Simulation summary

* SrMg8Ga4 (I4/mmm): r2SCAN shortest Mg–Ga distance 2.86 Å, Mg–Mg nearest-neighbor distance 2.93 Å, shortest Sr–Mg distance 3.45 Å
* CsCl-type NH4Cl (P-43m, No. 215): r2SCANh elastic stiffness coefficient c33 47.5 GPa, elastic stiffness coefficient c44 13.2 GPa, elastic stiffness coefficient c66 13.2 GPa
* Ca2 Ge4 Nb3 (P2_1/c, No. 14): r2SCAN 3d-projected local density of states at the Fermi level per eV per calcium atom 0.36, 4d-projected local density of states at the Fermi level per eV per niobium atom 1.11, 4s-projected local density of states at the Fermi level per eV per germanium atom 0.015, 4p-projected local density of states at the Fermi level per eV per germanium atom 0.17
* UCo3 (R-3m): r2SCAN μ_0M_s 0.29 T, degree of spin polarisation at the Fermi energy -49 %
* Au2 Ca1 La1 Sb2 (P6_3/mmc, No. 194), Mössbauer signal from 121Sb nuclei: r2SCAN+rVV10 isomer shift at Sb nuclei (InSb standard) 1.32 mm/s, e²qQ for Sb 7.08 mm/s, electric field gradient (EFG) Vzz at antimony nuclei -16.2 ×10²¹ V/m², EFG asymmetry (Sb) 0.00
* amorphous Si2N2O, Zr incorporated on the Si site, site-averaged: HSE06 (remark: this method failed its lab check in oxides; a learned potential made the glass) acceptor level (0/-) above Ev 3.69 eV, acceptor level (0/-) below Ec 1.00 eV
* orthorhombic AlInN2(100) [wurtzite (11-20)]/rhombohedral CdCN2(11-20) interface: r2SCAN+rVV10 work of separation (WoS) 1.53 J m⁻², shortest interatomic distance across the interface 2.02 Å, interface dipole potential 2.18 eV
* Au1 In1 Te2 (Pbcn, No. 60): r2SCAN+rVV10 conduction-band mass along the layers 0.33 m₀, electron DOS mass mde 0.63 m₀, effective DOS Nc (T = 300 K) 1.3e+19 cm^-3, E_CB2 − E_CB1 0.09 eV, effective mass of a hole (m*h) 0.54 m₀, in-plane hole effective mass 0.42 m₀
* Br1 In1 O1 (Pmmn, No. 59): r2SCAN+rVV10 average volume per atom 21.2 A^3/atom
* Ac3 Mg2 O9 Tc1 (P-3m1, No. 164): r2SCAN shortest Tc–O distance 1.95 Å, shortest Mg–O distance 2.00 Å, shortest Ac–O distance 2.64 Å
* Al2 Pd1 Sc3 (P4/mmm, No. 123): r2SCAN unscreened Drude ħω_p 3.61 eV, smallest principal Drude plasma energy ħω_p 3.10 eV, lowest-energy plasmon 13.69 eV, plasmonic figure of merit −ε′/ε″ at 633 nm 0.10, solar energy absorption of an opaque layer 43 %, visible light transmittance of a 10 nm film 23 %
* thortveitite-type Mg2As2O7 (C2/m): r2SCAN formation energy per atom -2.05 eV per atom
* Ga2 Mg1 O8 V3 (C2/m, No. 12), (100) facet, V2O4-terminated, with Ga beneath and, on the other side, Ga-terminated, with MgVO4 beneath: r2SCAN surface energy averaged over both terminations 1.26 J m⁻², mean tensile surface stress averaged over in-plane directions 1.1 N/m
* S2 Sc2 Te1 (Immm, No. 71), biaxially strained by -1.5% in the (001) plane: GLLB-SC harmonic average of the effective mass of holes over crystal directions 0.318 m₀
* HfSiO4(101)–Pd(111) interface: r2SCAN+rVV10 (remark: this method failed a lab check: a work of adhesion's change between two substrates) interfacial cleavage energy 1.29 J m⁻², adhesion energy Wad (capped at twice the metal's surface energy) 1.29 J m⁻², Young–Dupré contact angle 108 degrees
* monoclinic InVO4 (C2/m): r2SCAN average volume per atom 13.8 A^3/atom [observed: InVO4 (Cmcm): volume = 13.53 Å³/atom (diffraction)]
* I1 Na1 O3 (Pmn2_1, No. 31): PBEsol formation energy per atom -1.00 eV per atom [observed: I1 Na1 O3 (Pnma): formation enthalpy = -481.8 kJ/mol (298.15 K, National Bureau of Standards evaluation of thermochemical measurements)]
* Mo7 Ta1 (P4/mmm, No. 123): LDA density of states within about 0.2 eV of the Fermi energy 0.542 states/eV per atom
* Ag5Al6 (Cm): r2SCAN elastic tensor component C44 33.5 GPa, elastic tensor component C55 39.5 GPa, elastic tensor component C66 32.0 GPa, elastic tensor component C15 -7.5 GPa, elastic tensor component C25 -1.1 GPa, elastic tensor component C35 -4.9 GPa
* Cu1 Hf1 In1 S3 (Cmcm, No. 63): r2SCAN hole effective mass along the c axis 0.46 m₀, hole mass along the b-axis 0.52 m₀, hole effective mass along the a axis 1.5 m₀
* Hf2 Mn1 N4 Sr1 (Cmcm, No. 63): HSE06 calculated band gap 0.50 eV
* TlCuZrSe3 (Cmcm), at 300 K: r2SCAN median heat-carrier speed in the most thermally conductive direction 1.6 km s⁻¹, median lifetime of the phonons responsible for heat conduction along the easiest heat-flow direction 1.7 ps
* Fe1 Ga1 Mn2 (I4/mmm, No. 139): r2SCAN average volume per atom 13.2 A^3/atom
* monolayer GaSe on VSe2: r2SCAN+rVV10 with HSE06 band edges (remark: this method failed a lab check: a barrier's change between two contacts, against spectra) ΦBn 1.74 eV, ΦBp 1.25 eV
* Ba2 O6 Sr1 Te1 (R-3, No. 148): r2SCAN shifted to the HSE06 gap photon energy hν at the 1 per micron onset of direct absorption 5.90 eV, calculated absorption edge offset above Eg 0.62 eV, photon energy hν at the 10 per micron onset of direct absorption 6.36 eV, absorption coefficient at 589 nm from direct transitions 0.00 per μm, maximum theoretical PV efficiency for a 0.5-micrometer-thick absorber (direct absorption only) 0.0 %
* chalcomenite (CuSeO3·2H2O): r2SCAN per-axis rms displacement of Cu atoms from equilibrium at 298 K 0.103 Å, per-axis rms displacement of H atoms from equilibrium at 298 K 0.173 Å, per-axis rms displacement of Se atoms from equilibrium at 298 K 0.097 Å, per-axis rms displacement of O atoms from equilibrium at 298 K 0.127 Å
* Mg(BC4N4)2·2H2O (I-42d, No. 122): r2SCAN+rVV10 ratio of bulk to shear moduli (K/G) 3.24, longitudinal elastic wave velocity (vl) 4.85 km s⁻¹, vt 2.27 km s⁻¹, average acoustic velocity 2.55 km s⁻¹, Debye characteristic temperature 317 K, lower limit of lattice thermal conductivity 0.91 W/m-K
* Al2 As2 O7 Sr1 (R-3c, No. 167): r2SCAN formation energy per atom -2.53 eV per atom
* Cs2 I6 In1 Lu1 (P4/mmm, No. 123), P4/mmm atomic arrangement with 67% mixed pairs: HSE06 (remark: doubtful: it includes the strain energy of another functional's geometry) relative energy vs. Fm-3m ordering 81.96 meV per atom
* Mg1 Sn1 Te2 (P3m1, No. 156), 300 K: r2SCAN+rVV10 lattice thermal conductivity κL of an individual 100 nm crystallite along the a axis 1.7 W/m-K, lattice thermal conductivity along the b axis within a single 100 nm grain 1.7 W/m-K, κL along c in a single 100 nm grain 0.90 W/m-K
* Na1 Np2 Te6 Tl3 (C2/m, No. 12): HSE06 calculated minimum vertical gap between the valence and conduction bands 1.28 eV
* Al1 Co1 La2 Mg1 (P4/mmm, No. 123): r2SCAN magnitude of CQ(Mg) 4.19 MHz, highest NQR transition frequency for Mg 1.26 MHz, electric field gradient (EFG) Vzz at cobalt nuclei -13.4 ×10²¹ V/m², EFG asymmetry (Co) 0.00, magnitude of CQ(Co) 136 MHz, highest NQR transition frequency for Co 29.1 MHz